With r²SCAN, we obtain for tetragonal Hf6Ga2C (#123) a C33 of 197.7 GPa, a C44 of 75.45 GPa, a νH of 0.274, a longitudinal acoustic velocity (polycrystalline average) of 4.362 km s⁻¹, a shear sound speed (polycrystalline) of 2.433 km s⁻¹ and a Debye temperature ΘD from the average sound velocity of 305.0 K.
Calculations on MgSnSb2 (I-42d) with r²SCAN yield a C33 of 56.60 GPa, a C44 of 25.32 GPa, a νH of 0.303, a longitudinal acoustic velocity (polycrystalline average) of 3.770 km s⁻¹, a shear sound speed (polycrystalline) of 2.006 km s⁻¹ and a Debye temperature ΘD from the average sound velocity of 204.4 K.
With HSE, we obtain for BaMgAu (P4/nmm) a C33 of 11.05 GPa, a C44 of 11.77 GPa, a νH of 0.235, a longitudinal acoustic velocity (polycrystalline average) of 2.180 km s⁻¹, a shear sound speed (polycrystalline) of 1.284 km s⁻¹ and a Debye temperature ΘD from the average sound velocity of 133.2 K.
Calculations on delafossite copper(I) chromite with MS2 yield a C33 of 489 GPa, a C44 of 35.6 GPa and a C66 of 74.6 GPa. Experimentally, CuCrO2 (R-3m) has a C33 of 470 GPa (experimental value quoted from Aktas et al.).
Calculations on VNiGa (P63/mmc) with GGA-PBEsol yield a C33 of 290.6 GPa, a C44 of 60.52 GPa, a νH of 0.312, a longitudinal acoustic velocity (polycrystalline average) of 6.073 km s⁻¹, a shear sound speed (polycrystalline) of 3.173 km s⁻¹ and a Debye temperature ΘD from the average sound velocity of 457.4 K.
Calculations on tetragonal CoPtNi3Al3 (#99) with GGA-PBEsol yield a C33 of 222.2 GPa, a C44 of 141.3 GPa, a νH of 0.340, a longitudinal acoustic velocity (polycrystalline average) of 5.710 km s⁻¹, a shear sound speed (polycrystalline) of 2.815 km s⁻¹ and a Debye temperature ΘD from the average sound velocity of 413.1 K.
Calculations on B2 cobalt monoaluminide (#221) with B3LYP yield a C33 of 266 GPa, a C44 of 128 GPa and a C66 of 128 GPa.
With GGA-PBEsol, we obtain for tetragonal Nb4CuGa (#97) a C33 of 286.4 GPa, a C44 of 119.0 GPa, a νH of 0.284, a longitudinal acoustic velocity (polycrystalline average) of 6.008 km s⁻¹, a shear sound speed (polycrystalline) of 3.299 km s⁻¹ and a Debye temperature ΘD from the average sound velocity of 432.9 K.
Calculations on TiPt5P (P4/mmm) with GGA-PBEsol yield a C33 of 359.3 GPa, a C44 of 65.36 GPa, a νH of 0.364, a longitudinal acoustic velocity (polycrystalline average) of 4.566 km s⁻¹, a shear sound speed (polycrystalline) of 2.112 km s⁻¹ and a Debye temperature ΘD from the average sound velocity of 287.4 K.
Calculations on cubic potassium metatantalate (#221) with HSE yield a C33 of 466 GPa, a C44 of 110 GPa and a C66 of 110 GPa. As measured, it has a C44 of 107.1 GPa.
Calculations on Mn3Sn (P63/mmc) with RPBE yield a C33 of 126 GPa, a C44 of 48.5 GPa and a C66 of 55.0 GPa. Measurements on Mn3Sn (P63/mmc) find a C33 of 165.3 GPa (hexagonal kagome, antiferromagnetic, single crystal, 300 K, resonant ultrasound spectroscopy), a C44 of 52 GPa (hexagonal kagome, antiferromagnetic, single crystal, 300 K, resonant ultrasound spectroscopy) and a C66 of 50.8 GPa (hexagonal kagome, antiferromagnetic, single crystal, 300 K, resonant ultrasound spectroscopy).
With GGA-PBEsol, we obtain for hexagonal ZrAu2Al (#194) a C33 of 246.4 GPa, a C44 of 60.45 GPa, a νH of 0.334, a longitudinal acoustic velocity (polycrystalline average) of 4.415 km s⁻¹, a shear sound speed (polycrystalline) of 2.202 km s⁻¹ and a Debye temperature ΘD from the average sound velocity of 280.1 K.
With r²SCAN, we obtain for rock salt nickelous oxide a C33 of 402 GPa, a C44 of 81.6 GPa and a C66 of 81.6 GPa. Experiment gives it a C44 of 105 GPa (298 K, ultrasonic).
Calculations on hcp Cd (P63/mmc) with PBE+D3 yield a C33 of 55.3 GPa, a C44 of 17.0 GPa and a C66 of 26.3 GPa. Measurements on it find a C33 of 51.3 GPa (hexagonal, single crystal, 293 K, isothermal), a C44 of 19.85 GPa (single crystal, 300 K) and a C66 of 37.5 GPa (hexagonal, single crystal, 298 K).
Calculations on tetragonal TaCr7 (#139) with GGA-PBEsol yield a C33 of 475.4 GPa, a C44 of 89.50 GPa, a νH of 0.313, a longitudinal acoustic velocity (polycrystalline average) of 6.633 km s⁻¹, a shear sound speed (polycrystalline) of 3.460 km s⁻¹ and a Debye temperature ΘD from the average sound velocity of 503.6 K.
With vdW-DF2, we obtain for titanium nickelide austenite a C33 of 154 GPa, a C44 of 37.3 GPa and a C66 of 37.3 GPa. As measured, TiNi (Pm-3m) has a C44 of 40 GPa (B2).
Calculations on tetragonal Ta3Cr5 (#123) with GGA-PBEsol yield a C33 of 400.8 GPa, a C44 of 62.83 GPa, a νH of 0.343, a longitudinal acoustic velocity (polycrystalline average) of 5.404 km s⁻¹, a shear sound speed (polycrystalline) of 2.640 km s⁻¹ and a Debye temperature ΘD from the average sound velocity of 369.9 K.
With r²SCAN, we obtain for trigonal Hf2N2S (#164) a C33 of 290.6 GPa, a C44 of 102.4 GPa, a νH of 0.288, a longitudinal acoustic velocity (polycrystalline average) of 5.551 km s⁻¹, a shear sound speed (polycrystalline) of 3.030 km s⁻¹ and a Debye temperature ΘD from the average sound velocity of 416.3 K.